Simulation summary

Mn2CoSn (F-43m), +2% biaxial strain in the (111) plane by DFT-PBEsol (remark: doubtful) → volume per atom 13.3 Å3/atom
calcium acetylide (P-1, No. 2) by DFT-r2SCAN → volume per atom 14.6 Å3/atom [lab value: CaC2 (Pn-3m): volume 15.68 Å³/atom (diffraction)]
TiSn23Ge8Te32 (Cm) by r2SCAN+rVV10 → volume per atom 30.9 Å3/atom
AlNbFe₂ (P4/mmm, No. 123) by DFT-r2SCAN → volume per atom 13.6 Å3/atom
Pb2PuCl8 (C2/m) by r2SCAN+rVV10 → volume per atom 29.0 Å3/atom
BiNi₂Y₆ (Immm, No. 71) by DFT-r2SCAN → volume per atom 26.5 Å3/atom
Al₃Pt₂V (R-3m, No. 166) by DFT-r2SCAN → volume per atom 15.8 Å3/atom
1T-MnO2 (P-3m1) by rVV10 → volume per atom 10.7 Å3/atom [lab value: MnO2 (P42/mnm): volume 9.21 Å³/atom (diffraction)]
Ca3Cu7Ag2 (R-3m) by DFT-r2SCAN → volume per atom 16.9 Å3/atom
Fe₆BSiGe (P-6, No. 174) by DFT-HSE06 → volume per atom 11.4 Å3/atom
NaAlS2 (I-42d) by DFT-r2SCAN → volume per atom 22.5 Å3/atom
ReLiNaCl₆ (P-31c, No. 163) by DFT-r2SCAN → volume per atom 23.4 Å3/atom
AlGa₃N₄ (Cm, No. 8) by DFT-r2SCAN → volume per atom 11.2 Å3/atom
PbZnF₆ (R-3, No. 148) by PBE0+SOC → volume per atom 15.1 Å3/atom [lab value: volume 13.86 Å³/atom (diffraction)]
Al₁₂FeHf₃ (P4/mmm, No. 123) by DFT-r2SCAN → volume per atom 16.1 Å3/atom
Ga₂FeV₃ (Cmmm, No. 65) by DFT-r2SCAN → volume per atom 13.7 Å3/atom
Mn2Cu3Ge (P63/mmc) by SevenNet-0 (machine-learned potential) (remark: not the ground state) → volume per atom 13.5 Å3/atom
MgZnO2 (Pmc21) by PET-MAD-S 1.6 (machine-learned potential) → volume per atom 11.8 Å3/atom
ReV₂ (P-3m1, No. 164) by DFT-r2SCAN → volume per atom 13.6 Å3/atom
SbGa₃P₃As (R3m, No. 160) by r2SCAN+SOC → volume per atom 23.1 Å3/atom
BiIrSb (P2₁/c, No. 14) by DFT-r2SCAN → volume per atom 23.7 Å3/atom
CeBaLiBr₆ (P-31c, No. 163) by r2SCAN+U → volume per atom 36.0 Å3/atom
In2HfF11 (Ibam) by DFT-r2SCAN → volume per atom 14.0 Å3/atom
CaMnAl2O6 (P3112) by r2SCAN+U → volume per atom 11.4 Å3/atom